When P42/mnm IrO2(110) on Fd-3m ZnRh2O4(100) is calculated with r²SCAN+rVV10, the shortest interatomic distance across the interface is 1.96 Å and the interface dipole potential is 0.82 eV.

When C49-TiSi₂(010)/Si(001):Zr_Ti, interface site (1.69×10¹⁴/cm²) is calculated with HSE06 (remark: an idealized interface; the same calculation in r2SCAN failed its lab check), the n-type SBH is 0.54 eV and the Schottky barrier height for holes is 0.61 eV.

When F₆IrLa in Fm-3m is calculated with HSE06, the calculated band gap is 4.5 eV.

We ran r2SCAN on pyrochlore lanthanum stannate and found that its electron DOS effective mass is 0.36 m₀, its conduction-band effective DOS at 300 K is 5.5e+18 cm⁻³, its splitting between the lowest and second-lowest conduction bands is 1.67 eV, its hole effective mass is 2.0 m₀, its effective hole mass for density of states calculations is 4.3 m₀ and its effective valence band density of states (300 K) is 2.3e+20 cm⁻³.

When B₄FeSm in Pbam is calculated with r2SCAN, the V_zz at the Fe nucleus is 0.70 ×10²¹ V/m² and the η of the EFG at Fe is 0.61.

We ran r2SCAN on Al₃LaSi in I4mm (lattice parameters set to LaGaAl₃ values) and found that its average nearest-neighbour interatomic distance is 2.732 Å and its mean distance d_avg of the 5 nearest atoms from the Si site is 2.615 Å.

When BiF₆Ir in R-3 is calculated with MACE-MPA-0 (machine-learned potential), the volume per atom is 16 A^3/atom.

We ran r²SCAN with spin–orbit coupling on CsV3O8 in P21/m and found that its spin-splitting energy ΔE (VB) is 0.00 meV, its k-linear spin-splitting coefficient of the valence band is 0.00 eV Å, its spin splitting Δ_CB is 0.00 meV and its spin-splitting strength α in the conduction band is 0.00 eV Å.

When Cu₂MoNi in P4mm is calculated with PBEsol, the elastic stiffness coefficient c13 is 168.2 GPa, the elastic stiffness coefficient c33 is 262.4 GPa, the elastic stiffness coefficient c44 is 131.4 GPa, the polycrystalline Poisson's ratio ν (Hill average) is 0.317, the longitudinal sound velocity v_l (polycrystalline) is 5.781 km s⁻¹ and the transverse wave speed c_T in a polycrystalline solid is 2.992 km s⁻¹.

We ran r²SCAN with HSE06 band edges on Li on Sr's site in Sr2(CN2)Cl2 in C2/m (remark: further charges may be stable) and found that its (0/-1) defect level above the top of the valence band is 1.45 eV and its (0/-1) defect level below the bottom of the conduction band is 4.01 eV.

We ran r²SCAN with HSE06 band edges on the point defect V_Sr in As₂O₈SrZn₂ in P2₁/c (defect formation energy minimized over growth conditions) (remark: further charges may be stable) and found that its formation energy E_f of the defect with charge +2 for a Fermi level at the top of the valence band is 3.55 eV, its formation energy E_f of the defect with charge +1 for a Fermi level at the top of the valence band is 4.52 eV, its formation energy E_f of the defect with charge 0 for a Fermi level at the top of the valence band is 4.98 eV, its formation energy E_f of the defect with charge -1 for a Fermi level at the top of the valence band is 5.71 eV and its formation energy E_f of the defect with charge -2 for a Fermi level at the top of the valence band is 7.89 eV.

When Au₉CuMg₂ in P4/mmm is calculated with r2SCAN, the Fermi-level density of states g(E_F) in the presence of SOC is 0.31 per eV per atom.

We ran r²SCAN+rVV10 on GaN₅O₁₄ in C2 and found that its E_above_hull is 0.0 meV atom⁻¹, its cohesion energy is 3.81 eV/atom and its D_calc is 2.49 g/cm³.

We ran the RPA on formation and cohesion (on r²SCAN's orbitals) on LiSb3O4Cl2 in Amm2 and found that its cohesive energy in the random-phase approximation is 3.68 eV/atom and its formation energy in the random phase approximation is -1.50 eV/atom.

We ran r2SCAN on Ir₃MgSb₄Sr₂ in P-4m2 and found that its D_calc is 9.07 g/cm³.

We ran r2SCAN on cubic rhenium trioxide and found that its interband imaginary permittivity ε″ at 0.5 eV is 5.2, its interband imaginary permittivity ε″ at 0.75 eV is 1.4, its interband imaginary permittivity ε″ at 1 eV is 0.54, its interband imaginary permittivity ε″ at 1.25 eV is 0.26, its interband imaginary permittivity ε″ at 1.5 eV is 0.14 and its interband imaginary permittivity ε″ at 2 eV is 0.06.

We ran r²SCAN+rVV10 on SnHPO4 in P21/c and found that its E_above_hull is 0.0 meV atom⁻¹, its cohesion energy is 4.87 eV/atom, its D_calc is 4.06 g/cm³ and its formation enthalpy with spin-orbit coupling is -1.900 eV/atom. As measured, it has a density of 4 g/cm³.

When O₁₅Pb₅Ta₄ in P-3m1 is calculated with r²SCANh, the ΔH_f is -2.4 eV/atom.

We ran r2SCAN on MnFeB2 in Pmn21 and found that its B_0 is 226 GPa.

We ran PBEsol on R-phase BFO ([0001], [11-20] shear strain component = +5.4%) and found that its maximum site-projected spin moment is 3.508 Bohr magnetons, its E_strained − E_unstrained is 4.000 meV atom⁻¹ and its shear stress is 1.957 GPa. As measured, unstrained BiFeO3 (rhombohedrally distorted perovskite, R3c) has an ordered moment of 4.11 μB (single crystal, for Fe).

When CCo₂GeY₂ in Immm is calculated with r2SCAN, the density of states at the Fermi energy is 0.23 per eV per atom.

When the neutral point defect Ga_Zn (4-fold site) in Ga₂YZn₂ in P4/nmm (30-atom supercell, elemental reference states) is calculated with HSE06 (remark: doubtful: it includes the strain energy of another functional's geometry), the defect formation enthalpy ΔH_f is 0.0 eV.

We ran r2SCAN on InLaMgZn in F-43m and found that its volume per atom is 25 A^3/atom.

We ran r²SCAN+U shifted to the HSE06 gap on Co₃O₁₄P₄Sr in P2₁/c and found that its lowest photon energy with direct absorption coefficient α_dir ≥ 1 μm⁻¹ is 4.89 eV, its calculated onset energy in excess of the band gap E_g is 0.09 eV, its lowest photon energy with direct absorption coefficient α_dir ≥ 10 μm⁻¹ is 6.89 eV, its linear absorption coefficient (direct transitions, 589 nm) is 0.00 per μm and its limiting efficiency of a 0.5-micrometre-thick solar cell based on the direct absorption spectrum is 0.0 %.